We ran DFT (PBEsol) on Al2PSb (space group R3m) and found that its lowest optical phonon at the zone centre (negative if imaginary) is 69.69 cm⁻¹, its mean linear thermal expansion coefficient at 300 K is 4.037 10⁻⁶/K, its mean Grüneisen parameter at 300 K is 0.536, its heat capacity at constant pressure at 300 K is 87.88 J/(mol K) and its entropy at 298.15 K is 109.28 J/(mol K). When beta-Y2Si2O7 (space group C2/m) is calculated with DFT (PBEsol), the lowest optical phonon at the zone centre (negative if imaginary) is 111.5 cm⁻¹, the mean Grüneisen parameter at 300 K is 0.206, the heat capacity at constant pressure at 300 K is 190.4 J/(mol K) and the entropy at 298.15 K is 186.9 J/(mol K). We ran PET-OMAD-S (machine-learned potential) on YPtBi (space group F-43m) and found that its lowest optical phonon at the zone centre (negative if imaginary) is 112.6 cm⁻¹, its mean linear thermal expansion coefficient at 300 K is 11.48 10⁻⁶/K, its mean Grüneisen parameter at 300 K is 1.944, its heat capacity at constant pressure at 300 K is 74.19 J/(mol K) and its entropy at 298.15 K is 126.36 J/(mol K). When wurtzite cadmium sulfide (CdS) (space group P63mc) (at 1.5 GPa) is calculated with PET-OMAD-S (machine-learned potential), the lowest optical phonon at the zone centre (negative if imaginary) is 37.10 cm⁻¹, the mean linear thermal expansion coefficient at 300 K is 2.011 10⁻⁶/K, the mean Grüneisen parameter at 300 K is 0.254, the heat capacity at constant pressure at 300 K is 46.12 J/(mol K) and the entropy at 298.15 K is 72.70 J/(mol K). Experimentally, CdS (P63mc) at ambient pressure has a linear thermal expansion coefficient of 4.2 10⁻⁶/K (300 to 343 K), a Grüneisen parameter of 0.61 (298 K) and a heat capacity of 47.6 J/(mol K) (300 K). Experimentally, CdS (wurtzite, P63mc) at ambient pressure has a standard entropy of 71 J/(mol K) (298 K). When MgCd2Se3 (space group P3m1) is calculated with DFT (PBEsol), the lowest optical phonon at the zone centre (negative if imaginary) is 29.65 cm⁻¹, the mean linear thermal expansion coefficient at 300 K is 3.490 10⁻⁶/K, the mean Grüneisen parameter at 300 K is 0.370, the heat capacity at constant pressure at 300 K is 142.50 J/(mol K) and the entropy at 298.15 K is 239.28 J/(mol K). When NbAs2 (niobium diarsenide) (space group C2/m) is calculated with DFT (PBEsol), the lowest optical phonon at the zone centre (negative if imaginary) is 131.6 cm⁻¹, the mean linear thermal expansion coefficient at 300 K is 6.867 10⁻⁶/K, the mean Grüneisen parameter at 300 K is 1.315, the heat capacity at constant pressure at 300 K is 69.72 J/(mol K) and the entropy at 298.15 K is 85.56 J/(mol K). We ran PET-OMAD-S (machine-learned potential) on AgAl3 (space group P4/mmm) and found that its lowest optical phonon at the zone centre (negative if imaginary) is 79.46 cm⁻¹, its mean linear thermal expansion coefficient at 300 K is 19.97 10⁻⁶/K, its thermal expansion coefficient across the c axis at 300 K is 22.00 10⁻⁶/K, its thermal expansion coefficient along the c axis at 300 K is 15.90 10⁻⁶/K, its mean Grüneisen parameter at 300 K is 2.264 and its heat capacity at constant pressure at 300 K is 96.52 J/(mol K). We ran DFT (PBEsol) on CaSr2Bi2 (space group P-3m1) and found that its lowest optical phonon at the zone centre (negative if imaginary) is 54.48 cm⁻¹, its mean linear thermal expansion coefficient at 300 K is 18.42 10⁻⁶/K, its thermal expansion coefficient across the c axis at 300 K is 14.47 10⁻⁶/K, its thermal expansion coefficient along the c axis at 300 K is 26.31 10⁻⁶/K, its mean Grüneisen parameter at 300 K is 1.542 and its heat capacity at constant pressure at 300 K is 125.60 J/(mol K). When Cu3TaTe4 (space group P-43m) is calculated with PET-OMAD-S (machine-learned potential), the lowest optical phonon at the zone centre (negative if imaginary) is 52.89 cm⁻¹, the mean linear thermal expansion coefficient at 300 K is 12.97 10⁻⁶/K, the mean Grüneisen parameter at 300 K is 0.810, the heat capacity at constant pressure at 300 K is 193.84 J/(mol K) and the entropy at 298.15 K is 327.04 J/(mol K). When hexagonal close-packed lutetium (Lu) is calculated with DFT (PBEsol), the lowest optical phonon at the zone centre (negative if imaginary) is 71.96 cm⁻¹, the mean linear thermal expansion coefficient at 300 K is 8.591 10⁻⁶/K, the thermal expansion coefficient across the c axis at 300 K is 5.660 10⁻⁶/K, the thermal expansion coefficient along the c axis at 300 K is 14.45 10⁻⁶/K, the mean Grüneisen parameter at 300 K is 0.848 and the heat capacity at constant pressure at 300 K is 25.85 J/(mol K). As measured, it has a linear thermal expansion coefficient of 9.9 10⁻⁶/K (hexagonal), a linear thermal expansion coefficient of 4.8 10⁻⁶/K (A3 (hP2), single crystal, in the basal plane, 297 K), a linear thermal expansion coefficient of 20 10⁻⁶/K (along c, 295 K, CRC Handbook rare-earth table), a Grüneisen parameter of 1.15 (hcp) and a heat capacity of 6.46 cal/(mol K) (hcp). We ran DFT (PBEsol) on antiperovskite Ca3NBi (space group Pm-3m) and found that its lowest optical phonon at the zone centre (negative if imaginary) is 101.1 cm⁻¹, its mean linear thermal expansion coefficient at 300 K is 13.13 10⁻⁶/K, its mean Grüneisen parameter at 300 K is 1.399, its heat capacity at constant pressure at 300 K is 116.00 J/(mol K) and its entropy at 298.15 K is 158.95 J/(mol K). We ran PET-OMAD-S (machine-learned potential) on Ti3BPb (space group Pm-3m) and found that its lowest optical phonon at the zone centre (negative if imaginary) is 129.4 cm⁻¹, its mean linear thermal expansion coefficient at 300 K is 6.018 10⁻⁶/K, its mean Grüneisen parameter at 300 K is 1.019, its heat capacity at constant pressure at 300 K is 106.35 J/(mol K) and its entropy at 298.15 K is 135.30 J/(mol K). We ran PET-OMAD-S (machine-learned potential) on antifluorite lithium sulfide (Li2S) (space group Fm-3m) (at 10 GPa) and found that its lowest optical phonon at the zone centre (negative if imaginary) is 457.1 cm⁻¹, its mean linear thermal expansion coefficient at 300 K is 11.69 10⁻⁶/K, its mean Grüneisen parameter at 300 K is 1.196, its heat capacity at constant pressure at 300 K is 57.12 J/(mol K) and its entropy at 298.15 K is 46.62 J/(mol K). In experiments on Li2S (Fm-3m) at ambient pressure, the standard entropy is 61 J/(mol K) (298 K). We ran PET-OMAD-S (machine-learned potential) on GaAl2As3 (space group P3m1) and found that its lowest optical phonon at the zone centre (negative if imaginary) is 56.05 cm⁻¹, its mean linear thermal expansion coefficient at 300 K is 4.370 10⁻⁶/K, its thermal expansion coefficient across the c axis at 300 K is 3.949 10⁻⁶/K, its thermal expansion coefficient along the c axis at 300 K is 5.214 10⁻⁶/K, its mean Grüneisen parameter at 300 K is 0.528 and its heat capacity at constant pressure at 300 K is 135.60 J/(mol K). When InAl2P2As (space group I-4m2) is calculated with PET-OMAD-S (machine-learned potential), the lowest optical phonon at the zone centre (negative if imaginary) is 73.70 cm⁻¹, the mean linear thermal expansion coefficient at 300 K is 3.579 10⁻⁶/K, the mean Grüneisen parameter at 300 K is 0.481, the heat capacity at constant pressure at 300 K is 131.58 J/(mol K) and the entropy at 298.15 K is 165.66 J/(mol K). We ran DFT (PBEsol) on MgPt (space group P-6m2) and found that its lowest optical phonon at the zone centre (negative if imaginary) is 174.3 cm⁻¹, its mean linear thermal expansion coefficient at 300 K is 14.55 10⁻⁶/K, its thermal expansion coefficient across the c axis at 300 K is 20.47 10⁻⁶/K, its thermal expansion coefficient along the c axis at 300 K is 2.700 10⁻⁶/K, its mean Grüneisen parameter at 300 K is 2.372 and its heat capacity at constant pressure at 300 K is 48.18 J/(mol K). When CsInSe2 (space group I4/mcm) is calculated with PET-OMAD-S (machine-learned potential), the lowest optical phonon at the zone centre (negative if imaginary) is 47.72 cm⁻¹, the mean linear thermal expansion coefficient at 300 K is 27.44 10⁻⁶/K, the thermal expansion coefficient across the c axis at 300 K is 33.46 10⁻⁶/K, the thermal expansion coefficient along the c axis at 300 K is 15.39 10⁻⁶/K, the mean Grüneisen parameter at 300 K is 1.234 and the heat capacity at constant pressure at 300 K is 99.96 J/(mol K). When trigonal lithium niobate (LiNbO3) is calculated with PET-OMAD-S (machine-learned potential), the lowest optical phonon at the zone centre (negative if imaginary) is 155.1 cm⁻¹, the mean linear thermal expansion coefficient at 300 K is 11.02 10⁻⁶/K, the mean Grüneisen parameter at 300 K is 1.208, the heat capacity at constant pressure at 300 K is 97.05 J/(mol K) and the entropy at 298.15 K is 88.85 J/(mol K). As measured, it has a linear thermal expansion coefficient of 10 10⁻⁶/K (273 to 673 K, mean linear coefficient), a heat capacity of 22.9 cal/(mol K) (300 K) and a standard entropy of 85.4 J/(mol K) (hexagonal, 298 K). We ran DFT (PBEsol) on half-Heusler LiInGe (space group F-43m) and found that its lowest optical phonon at the zone centre (negative if imaginary) is 183.0 cm⁻¹, its mean linear thermal expansion coefficient at 300 K is 16.96 10⁻⁶/K, its mean Grüneisen parameter at 300 K is 1.320, its heat capacity at constant pressure at 300 K is 71.40 J/(mol K) and its entropy at 298.15 K is 100.53 J/(mol K). When 3R-calcium digermanide (CaGe2) (space group R-3m) is calculated with PET-OMAD-S (machine-learned potential), the lowest optical phonon at the zone centre (negative if imaginary) is 145.4 cm⁻¹, the mean linear thermal expansion coefficient at 300 K is 12.94 10⁻⁶/K, the thermal expansion coefficient across the c axis at 300 K is 10.20 10⁻⁶/K, the thermal expansion coefficient along the c axis at 300 K is 18.42 10⁻⁶/K, the mean Grüneisen parameter at 300 K is 1.207 and the heat capacity at constant pressure at 300 K is 71.97 J/(mol K). When KYS2 (space group R-3m) is calculated with DFT (PBEsol), the lowest optical phonon at the zone centre (negative if imaginary) is 106.7 cm⁻¹, the mean linear thermal expansion coefficient at 300 K is 14.98 10⁻⁶/K, the thermal expansion coefficient across the c axis at 300 K is 11.85 10⁻⁶/K, the thermal expansion coefficient along the c axis at 300 K is 21.25 10⁻⁶/K, the mean Grüneisen parameter at 300 K is 1.359 and the heat capacity at constant pressure at 300 K is 95.08 J/(mol K). When ScCuS2 (space group P3m1) is calculated with DFT (PBEsol), the lowest optical phonon at the zone centre (negative if imaginary) is 108.6 cm⁻¹, the mean linear thermal expansion coefficient at 300 K is 11.44 10⁻⁶/K, the thermal expansion coefficient across the c axis at 300 K is 9.937 10⁻⁶/K, the thermal expansion coefficient along the c axis at 300 K is 14.45 10⁻⁶/K, the mean Grüneisen parameter at 300 K is 1.552 and the heat capacity at constant pressure at 300 K is 91.72 J/(mol K). We ran DFT (PBEsol) on TiTaCN (space group P4/mmm) and found that its lowest optical phonon at the zone centre (negative if imaginary) is 216.5 cm⁻¹, its mean linear thermal expansion coefficient at 300 K is 6.073 10⁻⁶/K, its thermal expansion coefficient across the c axis at 300 K is 5.923 10⁻⁶/K, its thermal expansion coefficient along the c axis at 300 K is 6.374 10⁻⁶/K, its mean Grüneisen parameter at 300 K is 1.939 and its heat capacity at constant pressure at 300 K is 74.88 J/(mol K). We ran DFT (PBEsol) on NiAs-type SnCu and found that its lowest optical phonon at the zone centre (negative if imaginary) is 115.1 cm⁻¹, its mean linear thermal expansion coefficient at 300 K is 15.71 10⁻⁶/K, its thermal expansion coefficient across the c axis at 300 K is 15.71 10⁻⁶/K, its thermal expansion coefficient along the c axis at 300 K is 15.72 10⁻⁶/K, its mean Grüneisen parameter at 300 K is 1.966 and its heat capacity at constant pressure at 300 K is 49.88 J/(mol K).